scheelite-type PbWO4: theory against experiment

Static dielectric constant. Calculations give 26.2 with r2SCAN0, 31.1 with PBE0, 23.9 with r2SCAN+D4, 56.8 with revPBE, 23.9 with DFT (r2SCAN), 20.6 with r2SCAN+rVV10, 24.4 with HSEsol, 40.2 with BLYP, 21.93 with DFT (PBEsol), 30.2 with PBE+U, 19.7 with DFT-LDA, 32.6 with hybrid DFT (HSE06), 24.7 with r2SCANh and 30.6 with DFT (PBE). Measurements give 21.4 (ceramic, microwave frequency).

Heat capacity at 300 K. Calculations give 120.2 J/(K mol PbWO4) with DFT (PBEsol) and 121.1 J/(K mol PbWO4) with PET-OMAD-S (machine-learned potential). In the lab it is 119.64 J/(mol K) (heat capacity, 298 K) and 28.63 cal/(mol K) (heat capacity, 298 K).

Entropy at 300 K. Calculations give 165.2 J/(K mol PbWO4) with DFT (PBEsol) and 168.9 J/(K mol PbWO4) with PET-OMAD-S (machine-learned potential). In the lab it is 168 J/(mol K) (standard entropy, tetragonal), 167.4 J/(mol K) (standard entropy, 298 K), 168.2 J/(mol K) (standard entropy, 298.15 K, evaluated compilation) and 167.8 J/(mol K) (standard entropy, tetragonal, 298 K).

Lattice constant a. Calculations give 5.567 Å with BEEF-vdW, 5.476 Å with r2SCANh, 5.465 Å with r2SCAN0, 5.486 Å with DFT (r2SCAN), 5.454 Å with r2SCAN+rVV10, 5.399 Å with DFT-LDA, 5.539 Å with DFT (PBE), 5.498 Å with hybrid DFT (HSE06), 5.591 Å with revPBE, 5.54 Å with LAK, 5.502 Å with optB88-vdW, 5.464 Å with DFT (PBEsol), 5.464 Å with MS2 and 5.498 Å with PBE0. Experiment gives 5.47 Å (290 K, diffraction), 5.451 Å (scheelite type), 5.459 Å (scheelite, single crystal, x-ray diffraction) and 5.44 Å (tetragonal).